DFT results

We ran r2SCAN meta-GGA on Ho3Pt2Ga9 in Immm and found that its formation energy per atom is -0.76 eV per atom.
When zinc blende AlAs is calculated with GFN1-xTB (tight binding), the cell volume per atom is 21.7 Å^3/atom. As measured, AlAs (F-43m) has a volume of 22.67 Å³/atom (diffraction).
We ran r²SCAN+rVV10 with HSE06 band edges on Pnnm RuAs2(101) on top of P42/mnm TiO2(110) and found that its valence band discontinuity ΔEv (positive if higher in RuAs2) is 2.58 eV and its conduction band discontinuity ΔEc (positive if higher in RuAs2) is 0.20 eV.
When Li5Ni4GaTi2O12 in C2 is calculated with r2SCAN meta-GGA, the maximum on-site magnetic moment is 1.61 μ_B, the magnetization is 0.00 T and the energy of the lowest non-ferromagnetic order relative to the ferromagnetic state is -60 meV per magnetic atom.
We ran r2SCAN meta-GGA on YMg3Cu in Cmmm and found that its N(EF) is 0.52 per eV per atom.
When RuIrCu in P4/nmm is calculated with r2SCAN meta-GGA, the D(EF) with spin-orbit interaction is 0.72 per eV per atom and the cohesive energy with SOC is 5.43 eV per atom.
We ran r²SCAN+rVV10 on KAg2SbSe4 in Ama2 and found that its formation energy per atom is -0.36 eV per atom.
When SrSnTeO6 in P312 is calculated with r2SCAN meta-GGA, the compression modulus is 99 GPa.